Calculated properties

Sr3Sn2Se5 [P-1] was studied in r²SCAN+rVV10, where its magnetic moment equals 0.00 μB per atom.

Sr2CeTcO6 [P2_1/c] was studied in DFT (r2SCAN), where its magnetic moment equals 0.00 μB per atom.

Within DFT (r2SCAN), Ti5In4 [I4/mmm] is found to have a magnetic moment of 0.00 μB per atom.

Y2CoPdO6 [P21/c] was studied in r²SCAN+U, where its magnetic moment equals 0.00 μB per atom.

When EuSe2 (tetragonal, I4/mcm) is measured, the saturation moment per atom is 2.333 μB (single crystal, in a saturating field, 2 K, isothermal magnetisation). EuSe2 [P4/nmm] was studied in DFT (PBEsol), where its magnetic moment equals 2.11 μB per atom.

Within hybrid DFT (HSE06), MoCo2Au2 [P-3m1] is found to have a magnetic moment of 0.82 μB per atom.

Within optB88-vdW, Ca3Fe2Si3O12 [Ia-3d] (remark: in its own antiferromagnetic order) is found to have a magnetic moment of 0.00 μB per atom.

Within DFT (r2SCAN), Y4CoSe2S [P2/m] is found to have a magnetic moment of 0.00 μB per atom.

Within MS-B86bl, FeHg2Al3Ga3 [P-62m] is found to have a magnetic moment of 0.12 μB per atom.

Within WC, Lu5Co4Cu [P4/mmm] is found to have a magnetic moment of 0.15 μB per atom.

NpPu4O10 [I4/m] was studied in r²SCAN+U, where its magnetic moment equals 1.27 μB per atom.

AgAlSi2AsP3 [P1] was studied in DFT (r2SCAN), where its magnetic moment equals 0.00 μB per atom.

Within r²SCAN+rVV10, Mg2InTaO6 [R3] is found to have a magnetic moment of 0.00 μB per atom.

Ca3AuSb [P2_1/m] was studied in r²SCAN+rVV10, where its magnetic moment equals 0.07 μB per atom.

Within r²SCAN+rVV10, Ba2UCd2As4 [C2/m] is found to have a magnetic moment of 0.00 μB per atom.

ordered Zr0.125Ti0.875NbSbO6 [P1] was studied in r²SCANh, where its magnetic moment equals 0.00 μB per atom.

When Fe (Im-3m) is measured, the saturation moment per atom is 2.22 μB (magnetization). Within DFT-LDA, bcc Fe [Im-3m] (++− spin pattern) is found to have a magnetic moment of 0.68 μB per atom.

Within DFT (r2SCAN), BaMn2As2O [P4/mmm] (++− spin pattern) is found to have a magnetic moment of 0.41 μB per atom.

V5CrMn4 [P4/mmm] was studied in DFT (r2SCAN), where its magnetic moment equals 0.12 μB per atom.

Within r²SCAN+U+rVV10, RbKNiBr4 [P2_1/m] is found to have a magnetic moment of 0.00 μB per atom.

ZnSb2O6 [P42/mnm] was studied in hybrid DFT (HSE06), where its magnetic moment equals 0.00 μB per atom.

Fe(TeO3)F [P2_1/c] was studied in r²SCAN+U, where its magnetic moment equals 0.00 μB per atom.

TaCo3Ru4 [Im-3m] was studied in DFT (r2SCAN), where its magnetic moment equals 1.43 μB per atom.

Within DFT (r2SCAN), Hf4Ga3 [I-43d] (remark: the magnetic order is undecided) is found to have a magnetic moment of 0.15 μB per atom.

Within HSE06+D3, PrCdAsO [P4/nmm] (remark: 4f moments left out) is found to have a magnetic moment of 0.00 μB per atom.

CoGa [P-31m] was studied in DFT (r2SCAN) (remark: the magnetic order is undecided), where its magnetic moment equals 0.20 μB per atom.

Within optB88-vdW, FeIr2Zn [P4/mmm] (+3% biaxial strain in the (001) plane) is found to have a magnetic moment of 0.00 μB per atom.

Within DFT (PBEsol), Co4Ti3Mn [Im-3m] is found to have a magnetic moment of 0.77 μB per atom.

Within r²SCAN+rVV10, K2YPuS4 [P2/m] is found to have a magnetic moment of 0.62 μB per atom.

NdNi2SbO6 [R3] was studied in r²SCAN+U+rVV10 (remark: 4f moments left out), where its magnetic moment equals 0.00 μB per atom.

Within DFT (r2SCAN), Ca7In2Ga [C2/c] is found to have a magnetic moment of 0.09 μB per atom.

Within DFT (PBE), EuIr2Si2 [I4/mmm] (remark: in its own antiferromagnetic order) is found to have a magnetic moment of 0.00 μB per atom.